Simulation summary

r2SCAN gives NaCdBi (F-43m) a volume of 29.8 Å³ per atom. r2SCAN predicts that Ag1 As2 Au1 Ca2 (#38) has a volume of 22.4 Å³ per atom. r2SCAN+rVV10 predicts that B1 Rb1 S3 (#14) has a volume of 22.9 Å³ per atom. Measurements on it find a volume of 23.33 Å³/atom (diffraction). PET-OMat-S+D3(BJ) (machine-learned potential) predicts that Ba1 Ca1 Cl1 P1 (#160) has a volume of 29.5 Å³ per atom.